crystal; space group; functional; remark; result; experiment
intermetallic Ti3TaMo; C2/m, No. 12; r2SCAN meta-GGA; -; "energy above hull 55 meV/atom; cohesive energy 5.55 eV/atom; states at Fermi level 1.17 per eV per atom; unenhanced Sommerfeld coefficient 13.75 mJ/(mol K²); density 8.26 g/cm³; formation energy with spin-orbit coupling -0.027 eV/atom"; -
La5Zn2Ga5; C2/m; r2SCAN meta-GGA; -; "energy above hull 83 meV/atom; cohesive energy 3.64 eV/atom; states at Fermi level 0.57 per eV per atom; unenhanced Sommerfeld coefficient 16.0 mJ/(mol K²); density 6.37 g/cm³"; -
intermetallic Mg8PtIn2; Immm, No. 71; r2SCAN meta-GGA; -; "energy above hull 14 meV/atom; cohesive energy 2.48 eV/atom; states at Fermi level 0.33 per eV per atom; unenhanced Sommerfeld coefficient 8.6 mJ/(mol K²); density 4.40 g/cm³; formation energy with spin-orbit coupling -0.284 eV/atom"; -
Ni4S (nickel sulfide); P-421c, No. 114; PBEsol+DMFT; -; electronic heat capacity coefficient γ 16.440 mJ/(mol K²); -
intermetallic W3Cr5; P4/mmm, No. 123; PBEsol+DMFT; -; electronic heat capacity coefficient γ 14.104 mJ/(mol K²); -
amorphous Si25Se75; -; r2SCAN+rVV10; a learned potential made the glass; "vibrational entropy at 300 K 4.47 k_B per atom; zero-point energy 36.1 meV/atom"; -
MoO2 (molybdenum(IV) oxide); Pnma, No. 62; r2SCAN, harmonic; -; "ratio of the lowest phonon gap's upper edge to its lower (1 if there is no gap) by r2SCAN 1.06; zero-point energy by r2SCAN 78.3 meV per atom; vibrational entropy at 298 K by r2SCAN 43.8 J/(mol K)"; MoO2 (P21/c): standard entropy 46.29 J/(mol K) (298.15 K, evaluated compilation)
Sc2InN (scandium indium nitride); P63/mmc, No. 194; r2SCAN meta-GGA; -; "energy above hull 40 meV/atom; cohesive energy 5.14 eV/atom; states at Fermi level 0.54 per eV per atom; unenhanced Sommerfeld coefficient 5.12 mJ/(mol K²); density 5.30 g/cm³"; -
amorphous Hf0.7Si0.3OxNy (N/(N+O) = 0.5); -; r2SCAN+rVV10; a learned potential made the glass; "vibrational entropy at 300 K 2.19 k_B per atom; zero-point energy 79.6 meV/atom"; -
Ir3Te2Se4; C2/m; r2SCAN meta-GGA; -; "energy above hull 28 meV/atom; cohesive energy 4.37 eV/atom; states at Fermi level 0.30 per eV per atom; unenhanced Sommerfeld coefficient 6.30 mJ/(mol K²); density 10.17 g/cm³; formation energy with spin-orbit coupling -0.355 eV/atom"; -
Sr6YMn(BO3)6; P-1, No. 2; r2SCAN+U; -; "isochoric heat capacity (50 K) 96 J/(mol K); isochoric heat capacity (100 K) 259 J/(mol K); isochoric heat capacity (200 K) 442 J/(mol K); isochoric heat capacity (298 K) 544 J/(mol K); isochoric heat capacity (600 K) 691 J/(mol K); isochoric heat capacity (1000 K) 752 J/(mol K)"; -
La2Rh2Ga; Cmce; r2SCAN meta-GGA; -; "energy above hull 20 meV/atom; cohesive energy 5.15 eV/atom; states at Fermi level 0.84 per eV per atom; unenhanced Sommerfeld coefficient 9.90 mJ/(mol K²); density 8.34 g/cm³"; -